Calculated properties

Sr₂H₄F₁₃P (P4₁22) | r²SCAN + SOC | valence spin splitting 0.00 meV | conduction spin splitting 0.00 meV
Gd₂Cs₂Se₃S (P3m1) | HSE06 | computed least direct gap 2.63 eV
TiTaSi₄ (C2/m) | r2SCAN | formation energy -0.3 eV/atom
C₁₆H₂₀N₂ (P2₁/c) | r²SCAN+rVV10 | hole mass (normal to the bc plane) 1.9 m_e | hole mass (along b) 5.3 m_e | hole mass (along c) 6.9 m_e
VCeO₄F (C2/m) | r²SCAN shifted to the HSE06 gap | refractive index at 589 nm (along b) 2.15 | refractive index at 589 nm (at 17° from a) 2.22 | refractive index at 589 nm (at 34° from c) 2.29
film of GaAs (110) on ScAlO₃ (100) | r²SCAN+rVV10 | work of separation 0.59 J/m² | shortest distance across 1.96 Å | interface dipole 0.75 eV
W₂NCl₈ (P-1) | r²SCAN+U+rVV10 | volume 24 Å³/atom
PaNdC₂ (R-3m) | HSE06 (remark: 4f levels left out) | computed band gap 0.0 eV
FeAl2Se3S (P1) | r2SCAN | electron density of states mass 6.3 m_e | effective density of conduction states at 300 K 4e+20 per cm³ | distance to the next conduction band of its spin 0.26 eV | hole mass 9.1 m_e | hole density of states mass 11 m_e | effective density of valence states at 300 K 9.7e+20 per cm³
Pb₃O₄ (P4₂/mbc) | r²SCAN + SOC | undoped conductivity over relaxation time (900 K) 0.00089 ×10¹⁸ per Ω m s
ZnTa2O6 (Imm2), (110) surface, ending in half a plane of O over O and Ta | r2SCAN | surface energy 1.2 J/m2
In₂Li₂GeS₆ (Cc), r2SCAN-optimized structure | r²SCANh | computed band gap 3.1 eV [experiment: band gap = 3.45 eV]
CoGe₂F₆ (C2/c) | r²SCAN+U | mean spins with what they induce (Co) 3 μB
MgRb₃Cs₃F₈ (R-3m) | r2SCAN | hole mass (in the ab plane) 8.5 m_e | hole mass (along c) 3.5 m_e
amorphous Al62Si38 oxynitride with 43% N | r²SCAN+rVV10 (remark: a learned potential made the glass) | electronic dielectric constant 3.26 | static dielectric constant 8.51
glassy Al₀.₆₄La₀.₂₁Hf₀.₁₅O₁.₅₇₅ | r²SCAN+rVV10 (remark: a learned potential made the glass) | density 5.165 g/cm³ | Young's modulus 130 GPa | mean coordination of the cations 5.40 | mean bond length 2.062 Å | formation energy -3.44 eV/atom
Mo₂V (C2/m) | PBEsol | formation energy -0.1 eV/atom
In₂MgGeN₄ (I-42m), (100) plane strained biaxially by -0.5% | PBEsol | volume 14 Å³/atom
glassy SiAlBOxNy (Si:Al:B = 65:18:17, O:N = 36:64) | r²SCAN+rVV10 (remark: a learned potential made the glass) | mean Born charge (Al) 2.83 e | mean Born charge (B) 2.10 e | mean Born charge (N) -2.29 e | mean Born charge (O) -1.94 e | mean Born charge (Si) 3.26 e
PbFCl-type CaHCl (P4/nmm), electron carriers | r²SCAN + SOC | Seebeck coefficient at 600 K (doping 1e+18 per cm³) -538 μV/K | Seebeck coefficient at 600 K (doping 1e+19 per cm³) -342 μV/K | Seebeck coefficient at 600 K (doping 1e+20 per cm³) -160 μV/K | Seebeck coefficient at 600 K (doping 1e+21 per cm³) -47 μV/K
TaTiCrO₆ (P-31c) | r²SCAN+U | hole mass (in the ab plane) 6.3 m_e | hole mass (along c) 2.1 m_e
Ti2S3 (Cc) | r2SCAN | magnetic moment 0.0 μB/atom
VH₂ (I4/mmm) | r2SCAN | resistivity times mean free path along worst axis 13.7 ×10⁻¹⁶ Ω m²
SnBeAsP (Cc) | G0W0 with spin-orbit coupling | computed band gap 1.5 eV
NiB₄O₇ (Cmcm), (100) surface plane, outermost layer O, subsurface B | r²SCAN+U | outer atoms move out from slab middle (O) 0.06 Å
Sb16Se21S3 (P-1), neutral S vacancy, site 2i at 0.12 0.81 0.3, S-rich | r²SCAN+rVV10 | unrelaxed formation energy 2.11 eV | change of net moment 0.0 μB
RuFeO₄ (P2₁/c), (001) surface plane, outermost layer 2 O, subsurface FeRu | r2SCAN | moment within spheres of topmost atoms (Fe) 3.41 μB | moment within spheres of topmost atoms (Ru) 1.13 μB
HgRb₆S₄ (P6₃mc), P_S defect (8-fold site), substitution level 1/16 | DD-RSH-CAM (remark: doubtful) | computed widest gap near the Fermi level 2.501 eV
Cs2Se5 (C2/m) | r²SCAN+rVV10 | electron mass (at 8° from the normal to the bc plane) 0.32 m_e | electron mass (at 8° from c) 0.49 m_e | electron mass (along b) 1.6 m_e
Ti(SeO3)2 (P-3), no spin | r2SCAN | volume 15 Å³/atom [experiment: Ti(SeO3)2 (P21/c): volume = 13.75 Å³/atom (diffraction)]
cubic Dy2O3, Sn on Dy's site, site 8a at 0 0 0 | r²SCAN with HSE06 band edges (remark: 4f levels left out) | transition level above valence band (+1/-1) 3.94 eV | transition level below conduction band (+1/-1) 1.54 eV
amorphous Hf2Si2O5N2, interstitial N, mean over sites | HSE06 (remark: this method failed its lab check in oxides; a learned potential made the glass) | transition level above valence band (+1/-1) 2.05 eV | transition level below conduction band (+1/-1) 2.33 eV | transition level above valence band (0/-2) 2.48 eV | transition level below conduction band (0/-2) 1.91 eV | transition level above valence band (-1/-3) 2.32 eV | transition level below conduction band (-1/-3) 2.06 eV